At the rVV10 level, C14H24N2NiO15P4 (C2/c) (-1% biaxial strain in the (001) plane) shows a net magnetic moment of 0.03 μB per atom. According to HSE06 hybrid DFT, rhombohedral Mg2SrP2O8 (R-3, no. 148) (using the SrMg2As2O8 cell parameters) has a computed smallest direct gap of 6.729 eV. According to r2SCAN meta-GGA, PdPt2B (Cmcm) has a bulk modulus of 229 GPa. At the PET-OMat-S (machine-learned potential) level, orthorhombic Hg3Cd2S3Se2 (Imm2, no. 44) shows a volume of 28.1 Å³ per atom. At the r2SCAN+rVV10 level, monoclinic rubidium lead protactinium selenide (Rb2PbPaSe4) (P2/m, no. 10) shows a nearest neighbours (Pa–Se) of 2.83 Å, a nearest neighbours (Pb–Se) of 3.06 Å and a nearest neighbours (Rb–Se) of 3.35 Å. At the r2SCAN meta-GGA level, tetragonal intermetallic ZrPt5Ga (P4/mmm, no. 123) shows an interband ε2 (0.5 eV) of 4.8, an interband ε2 (0.75 eV) of 8.7, an interband ε2 (1 eV) of 13, an interband ε2 (1.25 eV) of 15, an interband ε2 (1.5 eV) of 16 and an interband ε2 (2 eV) of 39. At the r2SCAN+rVV10 level, orthorhombic PaS2I (Pmmn, no. 59) shows a mean Bader charge (Pa) of 2.29 e, a mean Bader charge (S) of -0.97 e and a mean Bader charge (I) of -0.36 e. At the GGA-PBEsol level, β-Ga2O3 (C2/m, no. 12) (10 GPa) shows a volume of 10.0 Å³ per atom. In experiments on Ga2O3 (C2/m) at ambient pressure, the volume is 10.44 Å³/atom (273 K, diffraction). According to r2SCAN meta-GGA, tetragonal intermetallic PuPt2In7 (I4/mmm, no. 139) has an electrons per atom (filled shells, In 5s) of 1.1, a band centre from the Fermi level (filled shells, In 5s) of -5.45 eV, an electrons per atom (filled shells, In 5p) of 1.8 and a band centre from the Fermi level (filled shells, In 5p) of -3.18 eV. According to HSE06 hybrid DFT, orthorhombic InB3N3P (Amm2, no. 38) has a density of states within about 0.2 eV of the Fermi level of 0.210 states/eV per atom. According to r2SCAN+rVV10, monoclinic copper indium telluride (Cu2InTe3) (Cc, no. 9) has a formation energy of -0.24 eV per atom. At the r2SCAN+rVV10 level, Hf3Zr3O10Se2 (Pc) shows a bulk modulus of 161 GPa. At the r2SCAN meta-GGA level, the (0001) surface of Zr2GeTe (R3m) shows a surface energy of 1.12 J/m². According to r2SCAN meta-GGA, pyrite-type CuTe2 has a highest phonon frequency of 161 cm-1, a mean phonon frequency of 96 cm-1, a Debye temperature of the mean phonon frequency of 184 K, a widest phonon gap of 16 cm-1, a zero point energy of 17.8 meV/atom and an isochoric specific heat at 298 K of 0.230 J/(g K). Experimentally, CuTe2 (Pa-3) has a Debye temperature of 210 K (calorimetric, low-temperature specific heat). According to r2SCAN+rVV10, orthorhombic BiLa4Se2S (Imma, no. 74) has an electrons per atom (filled shells, La 5d) of 2.1, an electrons per atom (filled shells, La 4f) of 0.2, a band centre from the Fermi level (filled shells, La 4f) of -2.15 eV, an electrons per atom (filled shells, Bi 6s) of 1.5, a band centre from the Fermi level (filled shells, Bi 6s) of -10.94 eV and an electrons per atom (filled shells, Bi 6p) of 3.6. At the r2SCAN+rVV10 with HSE06 band edges level, trigonal Tm2O2S(0001) with a hexagonal ZnO(0001)A overlayer (remark: 4f levels left out) shows a valence offset (film less substrate) of -0.582 eV and a conduction offset (film less substrate) of -2.19 eV. At the r2SCAN+rVV10 level, monoclinic C6H10Cl2N2 (C2/c, no. 15) shows a computed band gap of 4.48 eV. According to r2SCAN meta-GGA, trigonal intermetallic CaMgPt2Al2 (P-3m1, no. 164) has a plasma frequency of 5.80 eV, a rms Fermi velocity of 7.84 ×10⁵ m/s, a resistivity times mean free path of 12.2 ×10⁻¹⁶ Ω m², a lowest plasma frequency of 4.23 eV, a highest plasma frequency of 6.44 eV and a resistivity times mean free path along best axis of 10.4 ×10⁻¹⁶ Ω m². At the GGA-PBEsol level, an arsenic-on-silicon substitution (As(Si)) (site 7 of 11) in monoclinic Si11C3 (Cm, no. 8) (1 in every 33 substituted) shows a substitution energy of 0.02 eV. According to r2SCAN meta-GGA, orthorhombic intermetallic Ca2LaRh (Cmcm, no. 63) has a shear modulus of 15.7 GPa, a Young's modulus of 39.6 GPa, a Poisson ratio of 0.26, a density of 4.18 g/cm³, a hydrostatic bulk modulus of 26.3 GPa and a universal anisotropy index of 0.29. At the LDA+SOC level, a sheet of RhTeBr (P3m1) (3 layers) shows a cleavage energy of 0.23 J/m². At the r2SCAN meta-GGA level, the (0 0 1) surface plane of orthorhombic intermetallic MnFe5Al6 (Cmmm, no. 65) shows a surface energy of 2.40 J/m². At the r2SCAN meta-GGA level, hexagonal intermetallic HfCoIn (P-62m, no. 189) shows a plasma frequency of 2.16 eV, a rms Fermi velocity of 2.17 ×10⁵ m/s, a resistivity times mean free path of 26.2 ×10⁻¹⁶ Ω m², a lowest plasma frequency of 1.82 eV, a highest plasma frequency of 2.73 eV and a resistivity times mean free path along best axis of 19.1 ×10⁻¹⁶ Ω m². According to HSE06 hybrid DFT, orthorhombic barium titanium oxide (BaTi2O5) (Pnma, no. 62) (+1.6% [010] uniaxial strain) has a computed band gap of 4.41 eV. As measured, BaTi2O5 (C2) has an optical gap of 3.4 eV (roughly, at an unstated temperature, from the optical absorption edge, on a single crystal).